First-principles data

formula  space group  case  theory  remark  result  expt.
B3P2Sb  Imm2  under 2 GPa  r2SCAN  -  unit-cell edge length a 3.345 angstrom; cell parameter along the b axis 10.05 angstrom; unit-cell parameter c 4.760 angstrom; crystallographic density Dx 4.486 g/cm^3; mean nearest-neighbour distance 1.991 angstrom; minimum first-shell coordination distance d_min of B 1.945 angstrom  -
Sn3Ge2S10  P-3m1  -  r2SCAN+rVV10  -  unit-cell edge length a 3.564 angstrom; unit-cell parameter c 29.67 angstrom; crystallographic density Dx 4.181 g/cm^3; mean nearest-neighbour distance 2.510 angstrom; minimum first-shell coordination distance d_min of S 2.457 angstrom; first-shell S bond distance (max.) 2.545 angstrom  -
2H-copper(I) aluminate  -  -  r2SCAN  -  unit-cell edge length a 2.843 angstrom; unit-cell parameter c 11.32 angstrom; crystallographic density Dx 5.138 g/cm^3; mean nearest-neighbour distance 1.875 angstrom; minimum first-shell coordination distance d_min of Cu 1.866 angstrom; first-shell Cu bond distance (max.) 1.866 angstrom  a = 2.858, c = 11.293 Å (diffraction); CuAlO2 (rhombohedral, R-3m): density = 5.104 g/cm³ (X-ray)
Cs2HgSn3S8  P212121  -  r2SCAN  -  unit-cell edge length a 7.783 angstrom; cell parameter along the b axis 12.757 angstrom; unit-cell parameter c 18.103 angstrom  a = 7.667, b = 12.341, c = 17.901 Å (293 K, diffraction, on the paper's own axes)
cubic strontium difluoride  -  relaxed from the fluorite structure  r2SCAN  -  unit-cell edge length a 5.797 angstrom; crystallographic density Dx 4.284 g/cm^3; mean nearest-neighbour distance 2.510 angstrom; shortest interatomic distance involving Sr 2.510 angstrom  a = 5.8 Å, density = 4.18 g/cm³ (CaF2 type)
MoPt2-type VPt2  Immm  -  r2SCAN  -  unit-cell edge length a 2.720 angstrom; cell parameter along the b axis 3.795 angstrom; unit-cell parameter c 8.370 angstrom; crystallographic density Dx 16.95 g/cm^3; mean nearest-neighbour distance 2.688 angstrom; minimum first-shell coordination distance d_min of Pt 2.686 angstrom  a = 2.724, b = 8.302 Å (X-ray powder diffraction, on the paper's own axes)
Pu2Pt2In  P4/mbm  substitutional cadmium impurity at the indium site (Cd_In), 1 of 6 replaced  PBEsol  not the ground state  unit-cell edge length a 7.558 angstrom; unit-cell parameter c 3.770 angstrom; average distance from the dopant site to its 4 nearest neighbors 2.952 angstrom; relative change in volume per atom -0.011 %  -
C24H18N6  P-1  (010) in-plane biaxial strain of +2.4%  HSE06+D3  -  unit-cell edge length a 7.064 angstrom; cell parameter along the b axis 8.493 angstrom; unit-cell parameter c 9.701 angstrom; crystallographic density Dx 1.322 g/cm^3; mean nearest-neighbour distance 1.153 angstrom; minimum first-shell coordination distance d_min of H 1.017 angstrom  C24H18N6 (P-1): a = 6.899, b = 8.655, c = 9.67 Å (single crystal, 298 K, single-crystal X-ray diffraction, on the paper's own axes)
beta-aluminium titanate  Cmcm  (100) in-plane biaxial strain of -0.75%  r2SCAN  -  unit-cell edge length a 3.615 angstrom; cell parameter along the b axis 9.277 angstrom; unit-cell parameter c 9.598 angstrom; crystallographic density Dx 3.752 g/cm^3; mean nearest-neighbour distance 1.847 angstrom; minimum first-shell coordination distance d_min of O 1.820 angstrom  Al2TiO5 (pseudobrookite, Cmcm): a = 3.6 Å (Cmcm setting, single-crystal X-ray diffraction, on the paper's own axes); unstrained Al2TiO5 (Cmcm): density = 3.73 g/cm³ (theoretical (X-ray) density)
tetragonal potassium dioxide  -  -  PBE+D3  -  unit-cell edge length a 3.901 angstrom; unit-cell parameter c 6.679 angstrom  a = 5.704 Å (low-temperature, CaC2 type, larger face-centred tetragonal cell)
sodium metaborate (NaBO2)  R-3c  -  r2SCAN+D3  -  unit-cell edge length a 11.819 angstrom; unit-cell parameter c 6.257 angstrom  a = 11.93, c = 6.46 Å
Mn23C6  Fm-3m  at 3 GPa  PBEsol  doubtful  unit-cell edge length a 10.21 angstrom; crystallographic density Dx 8.345 g/cm^3; mean nearest-neighbour distance 2.062 angstrom; minimum first-shell coordination distance d_min of C 2.020 angstrom; first-shell C bond distance (max.) 2.039 angstrom; ΔV/V0 -1.061 %  Mn23C6 (Fm-3m) at ambient pressure: density = 7.53 g/cm³ (X-ray density); Mn23C6 (face-centred cubic, Fm-3m) at ambient pressure: a = 10.57 Å
AuSn  P21/m  -  PBEsol  -  unit-cell edge length a 4.357 angstrom; cell parameter along the b axis 3.643 angstrom; unit-cell parameter c 5.567 angstrom; crystallographic density Dx 12.21 g/cm^3; mean nearest-neighbour distance 2.795 angstrom; lattice parameter β (conventional cell) 103.6 °  AuSn (NiAs type, P63/mmc): density = 11.6 g/cm³
rock salt calcium monoselenide  -  -  PBEsol  -  unit-cell edge length a 5.869 angstrom  a = 5.91 Å (rocksalt)
Tl6SI4  P4/mnc  -  r2SCAN  -  unit-cell edge length a 9.330 angstrom; unit-cell parameter c 9.807 angstrom  a = 9.176, c = 9.588 Å (293 K, diffraction)
Ca2Rh4NiB4  Fmmm  substitutional gold impurity at the rhodium site (Au_Rh) (site 1 of 2), 1 of 12 replaced  r2SCAN  -  unit-cell edge length a 5.469 angstrom; cell parameter along the b axis 9.479 angstrom; unit-cell parameter c 11.17 angstrom; average distance from the dopant site to its 4 nearest neighbors 2.291 angstrom; relative change in volume per atom 1.058 %  -